DFT results

1. LiLa2C3O9F in P-6m2: DFT (r2SCAN) (remark: doubtful) hole effective mass (harmonic mean over directions) 1.955 mₑ
2. Y6C2OS3 in C2/m: DFT (r2SCAN) mean interband ε″ (800–2500 nm) 1.9
3. Rh8SnSb2 in Immm: DFT (r2SCAN) spectral extent of optical hyperbolicity 0.00 eV, mean interband ε″ (800–2500 nm) 58
4. SrPtAl in P4/nmm: DFT (r2SCAN) Al NQCC (absolute value) 1.53 MHz, position of the highest-frequency peak in the aluminum NQR spectrum 0.458 MHz
5. ordered MgS0.25Se0.5Te0.25 in P-4m2: PET-OMat-S (machine-learned potential) (remark: without LO-TO splitting) highest phonon wavenumber at q = 0 (without LO–TO splitting) 330 cm-1
6. Ca2CdPBi in Cmc21, -0.75% axial strain in the [100] direction: GAM elastic strain energy 0.380 meV/atom, uniaxial tensile stress (negative in compression) -0.443 GPa
7. Sr2Pd2Cu in C2/c: DFT (r2SCAN) absorptive part of the interband relative permittivity at 0.5 eV 41, absorptive part of the interband relative permittivity at 0.75 eV 35, absorptive part of the interband relative permittivity at 1 eV 24, absorptive part of the interband relative permittivity at 1.25 eV 18, absorptive part of the interband relative permittivity at 1.5 eV 15, absorptive part of the interband relative permittivity at 2 eV 12
8. Mg2MnNbO6 in P1, calculated at 600 K: r²SCAN+U lattice thermal conductivity along the a axis 4.3 W/(m·K), κ_lat (b axis) 4.0 W/(m·K), c-axis lattice thermal conductivity 4.2 W/(m·K)
9. LiAlSe2 (lithium aluminum selenide) in Pna21: hybrid DFT (HSE06) calculated energy band gap 4.17 eV [experiment: band gap = 3.6 eV (powder, optical band gap)]
10. F-terminated diamond(111) with a WN overlayer: DFT (r2SCAN) interface energy per unit area -6.16 J m⁻²
11. TaN(10-11) [P-6m2] on Bi2Te3(0001): r²SCAN+rVV10 (remark: this method failed a lab check: work of separation) work of separation (WoS) 2.08 J m⁻²
12. Co3Pd5 in P2/m: hybrid DFT (HSE06) (remark: not the ground state) magnetic moment per atom 0.00 μ_B/atom